DFT results

Tl2Ba4Cu2HgO10 (space group I4/mmm) / r2SCAN / volume 16.9 Å³ per atom [experimental value: volume 16.53 Å³/atom (diffraction)]
Sr₃Ca₇Ag₄ (space group C2/m, #12) / r2SCAN / volume 35.4 Å³ per atom
Hf5ZrC4N2 (space group C2/m) / PET-OMat-S (machine-learned potential) / volume 12.4 Å³ per atom
LiZnAlF₆ (space group P3̄1c, #163) / r2SCAN / volume 10.6 Å³ per atom
GeSi₅ (space group I4̄m2, #119), uniaxial [001] strain of -2.4% / GFN1-xTB (tight binding) / volume 22.2 Å³ per atom
Tl₂AgCuBr₆ (space group P2₁/c, #14) / r2SCAN+U+rVV10 / volume 27.9 Å³ per atom
Sr₄N₂HBr (space group R3̄m, #166) / r2SCAN / volume 22.1 Å³ per atom
Mg4ZnSSeTe3 (space group Cm) / CAM-B3LYP / volume 28.8 Å³ per atom
Mn0.75In0.25Pd3 (space group I4/mmm), random alloy / r2SCAN / volume 15.2 Å³ per atom
AgMg₂InTe₄ (space group Pmn2₁, #31) / r2SCAN+rVV10 / volume 33.5 Å³ per atom
InGaAl₄N₂P₄ (space group Cm, #8) / PBEsol+D3(BJ) / volume 17.0 Å³ per atom
Hg₄STe₃ (space group Pmm2, #25) / r2SCAN+D3(BJ)-ATM / volume 32.5 Å³ per atom
IrCu₂ (space group C2/m, #12) / r2SCAN / volume 12.6 Å³ per atom
Al₉Sb₇Te₃ (space group Imm2, #44) / r2SCAN+rVV10 / volume 31.1 Å³ per atom
RbTl₂AuO₂ (space group Pnnm, #58) / r2SCAN+rVV10 / volume 23.7 Å³ per atom
Y₈AuSb₃Te₄ (space group R3̄m, #166) / r2SCAN+rVV10 / volume 29.0 Å³ per atom
TlNp₆O₁₈ (space group P1, #1) / r2SCAN+U / volume 18.2 Å³ per atom
K₃PmHo₂Se₆ (space group C2/m, #12) / r2SCAN+rVV10 / volume 28.8 Å³ per atom
La2B2O4SeS (space group Cm) / r2SCAN / volume 22.1 Å³ per atom
CdCo(AsO₄)(OH) (space group Pnma, #62) / r2SCAN+U / volume 11.2 Å³ per atom
ErMn₂Si₂ (space group I4/mmm, #139) / r2SCAN / volume 15.5 Å³ per atom
Rh4Co5Ni (space group P-6m2), +1% uniaxial strain along [11-20] / PET-OMat-S (machine-learned potential) / volume 12.4 Å³ per atom
InGaS₂ (space group Pmn2₁, #31) / LDA / volume 20.4 Å³ per atom
CsSrCO₃F (space group P6̄m2, #187), ε_biax = -2% in the (112̄0) plane / HSE06 / volume 17.4 Å³ per atom